Calculated properties

DFT (PBE) predicts that TaRhCo$_2$ (P4/mmm, #123) has an elastic Debye temperature of 464.1 K.
DFT (PBE) gives HfTi$_2$B$_6$ (R-3m, #166) an elastic Debye temperature of 936.6 K.
DFT (PBEsol) gives Mo2SbP (P-6m2) an elastic Debye temperature of 451.4 K.
DFT (PBEsol) predicts that MoCoCu$_2$ (P4mm, #99) has an elastic Debye temperature of 432.2 K.
DFT (PBEsol) gives rock-salt yttrium monosulphide an elastic Debye temperature of 377.6 K. In the lab, it shows a Debye temperature of 370 K (from elastic constants, calculated from measured sound velocities, sound velocity).
DFT (PBEsol) gives L10 PdAg an elastic Debye temperature of 282.2 K.
DFT (PBEsol) gives TiHfCAs (P4/mmm, #123) an elastic Debye temperature of 465.2 K.
DFT (PBEsol) predicts that YTe (yttrium monotelluride) (P-6m2, #187) has an elastic Debye temperature of 267.1 K.
DFT (PBEsol) predicts that NbMo2 (I4/mmm) has an elastic Debye temperature of 430.7 K.
DFT (PBEsol) gives Os (P63/mmc) (at 3 GPa) an elastic Debye temperature of 489.3 K. Experiment gives Os (P63/mmc) at ambient pressure a Debye temperature of 500 K (compiled low-temperature limit).
DFT (PBEsol) gives RuIrAgCu (P3m1, #156) an elastic Debye temperature of 351.4 K.
DFT-LDA predicts that zinc-blende GeC (F-43m) has an elastic Debye temperature of 738.9 K.
r2SCAN meta-GGA gives TiMo$_3$ (P4/mmm, #123) an elastic Debye temperature of 375.9 K.
r2SCAN meta-GGA gives TiAgAl (I4mm, #107) an elastic Debye temperature of 416.8 K.